Crystal & Space group & Case & Functional & Remark & Result & measured \\
\hline
LaAu5Ga3 & Cmcm & - & r2SCAN meta-GGA & - & interband ε2 (3 eV) 13; interband ε2 (5 eV) 5.4 & - \\
Y2ScPtAu2In3 & Amm2 & - & r2SCAN meta-GGA & - & bulk modulus 102 GPa & - \\
TiOs$_3$O$_8$ & Immm & - & r2SCAN meta-GGA & the magnetic order is undecided & largest atomic moment 0.16 μB; magnetisation 0.04 T; size of the spin polarisation at Fermi level 14 %; lead of parallel spins over the best other order 0.0 meV per magnetic atom & - \\
Ca4BiNSe & Cmcm & - & r2SCAN+rVV10 & - & volume 24.9 Å³ per atom & - \\
MgScGaO4 & Imma & N on O's site, site 8i at 0.24 0.25 0.0 & r2SCAN with HSE06 band edges & - & unpaired electrons (charge +1) 2; unpaired electrons (charge 0) 1; unpaired electrons (charge -1) 0.00 & - \\
CsCdAuS$_2$ & Cmme & - & r2SCAN+rVV10 & - & volume 27.6 Å³ per atom & volume 27.93 Å³/atom (diffraction) \\
Mg14GeO13 & R-3m & - & r2SCAN meta-GGA & - & least plasma energy over polarisations 0.01 eV; ratio of the second-greatest to the greatest of the three principal plasma energies 1; share of sunlight that a flat surface absorbs 64 %; plasmonic quality −ε1/ε2 at 555 nm 0.00; reflectance at 555 nm 23 % & - \\
TiVZn4 & P4/mmm & (101) surface, 10.6 Å film & DFT (PBEsol) & - & work function 4.43 eV & - \\
defect chalcopyrite CdAl2Te4 & I-4 & interstitial Al, in the growth that favours it most & r2SCAN+rVV10 with HSE06 band edges & further charges may be stable & formation energy with Fermi level at valence band top (charge +3) -1.81 eV; formation energy with Fermi level at valence band top (charge +2) -0.40 eV; formation energy with Fermi level at valence band top (charge +1) 1.18 eV; formation energy with Fermi level at valence band top (charge 0) 3.71 eV & - \\
C26H24Cl6N2O2Pt & P-1 & - & r2SCAN with spin–orbit coupling & - & valence spin splitting 0.00 meV; valence spin splitting coefficient α 0.00 eV Å; conduction spin splitting 0.00 meV; conduction spin splitting coefficient α 0.00 eV Å & - \\
V2Ni4Pt3 & P-1 & - & r2SCAN meta-GGA & - & plasma frequency 2.86 eV; rms Fermi velocity 1.94 ×10⁵ m/s; resistivity times mean free path 13.0 ×10⁻¹⁶ Ω m²; lowest plasma frequency 2.67 eV; highest plasma frequency 3.05 eV; resistivity times mean free path along best axis 11.8 ×10⁻¹⁶ Ω m² & - \\
RbCl$_2$F & P4/mmm & +1% uniaxial strain along [100], other dimensions held & DFT-LDA & without LO-TO splitting & highest zone-center phonon frequency 451 cm⁻¹ & - \\
C$_2$H$_3$KS$_3$ & P2$_1$/c & - & r2SCAN+rVV10 & - & energy above hull 99 meV/atom; cohesive energy 3.91 eV/atom; density 1.72 g/cm³ & - \\
MgGa$_2$TiO$_6$ & R3 & holes in the valence band & r2SCAN with spin–orbit coupling & - & Seebeck coefficient at 900 K (doping 1e+18 per cm³) 891 μV/K; Seebeck coefficient at 900 K (doping 1e+19 per cm³) 693 μV/K; Seebeck coefficient at 900 K (doping 1e+20 per cm³) 494 μV/K; Seebeck coefficient at 900 K (doping 1e+21 per cm³) 297 μV/K & - \\
hexagonal YGaO$_3$ & P6$_3$cm & - & r2SCAN meta-GGA & - & electron Frohlich coupling 1.53; electron polaron binding 115 meV; electron polaron mass 0.54 m_e; mean longitudinal polar phonon 74 meV & - \\
BaRh$_2$P$_2$ & I4/mmm & - & r2SCAN meta-GGA & - & density of states within about 0.2 eV of the Fermi level 0.667 states/eV per atom & - \\
Ba$_3$Sr$_2$Ti$_5$O$_{15}$ & C2/m & - & revPBE+D3 & - & formation energy -3.11 eV per atom & - \\
ZrFe4P2 & P42/mnm & - & r2SCAN meta-GGA & - & states at the Fermi level per eV per atom of its element (Zr 4d) 0.44; states at the Fermi level per eV per atom of its element (Fe 3d) 0.71; states at the Fermi level per eV per atom of its element (P 3p) 0.14 & - \\
BiNbF10 & P-1 & - & r2SCAN+rVV10 & - & elastic constant (C44) 8.5 GPa; elastic constant (C55) 12.8 GPa; elastic constant (C66) 11.0 GPa; elastic constant (C14) 1.4 GPa; elastic constant (C15) -0.4 GPa; elastic constant (C16) -2.1 GPa & - \\
Ir$_2$AuZn$_3$ & C2/m & In$_{\mathrm{Zn}}$ (8-fold site), 1 in 12 & PET-OMat-S (machine-learned potential) & - & substitution energy 0.65 eV & - \\
Rb$_3$Sc$_3$NpS$_8$ & R$\bar{3}$m & - & r2SCAN+rVV10 & - & electrons per atom (filled shells, S 3p) 4.8; band centre from the valence band top (filled shells, S 3p) -2.31 eV & - \\
Sr2CaWN4 & Pmn21 & neutral Sr-on-Ca antisite, 32-atom cell & HISS & - & calculated widest gap near the Fermi level 3.647 eV; calculated gap between filled and empty levels 3.647 eV & - \\
RePt$_5$ & Cmmm & - & DFT (PBEsol) & - & elastic Debye temperature 309.2 K & - \\
W$_5$Mn & Cmmm & - & r2SCAN with spin–orbit coupling & - & magnetic anisotropy constant 4.76 MJ/m³; magnetic anisotropy energy 2.7 meV per magnetic atom; magnetic anisotropy field 44 T; magnetic hardness parameter 8.92; bound on the energy product 15 kJ/m³; spin magnetisation 0.27 T & - \\